DFT results

Pd(110)–1L phosphorene interface by r2SCAN+rVV10 with HSE06 band edges (remark: this method failed a lab check: a barrier's change between two contacts, against spectra) -> Schottky barrier Φn 0.594 eV, Schottky barrier Φp 0.923 eV
CaTeO3 (space group P21/c) by MACE-MPA-0 (machine-learned potential) -> atomic volume 16.2 Å³ per atom [observed: CaTeO3 (P-1): volume 16.45 Å³/atom (275 K, diffraction)]
VHf2S2Se4 (space group C2), in the SnHf2S2Se4 lattice by rVV10 -> magnetic moment per atom 0.12 Bohr magnetons per atom
Ti6SiSb2 (space group P-62m) by r2SCAN -> ħω_p 1.53 eV, vF,rms 2.08 ×10⁵ m/s, interconnect figure of merit ρλ 45.0 ×10⁻¹⁶ Ω m², ωp,min 1.49 eV, largest principal plasma frequency 1.62 eV, resistivity scaling figure of merit ρλ for the best axis 38.7 ×10⁻¹⁶ Ω m²
RuMo2Al (space group Ama2) by PBEsol -> lowest Γ-point phonon frequency excluding acoustic modes (imaginary reported as negative) 118.8 cm-1, EPC constant λ 0.602, electron MFP at 300 K 3.520 nm
SiCl2F3Br (space group Cmce), at 0.5 GPa by HSE12s+SOC -> calculated energy gap 3.69 eV
Cd2ZnSe2S (space group Cmc21), Cd(Zn), under the most favorable growth conditions for the defect by r2SCAN+rVV10 with HSE06 band edges -> formation energy at the VBM for charge state 0 0.01 eV
FeCoPd5 (space group R3m) by r2SCAN -> magnetic moment per atom 0.97 Bohr magnetons per atom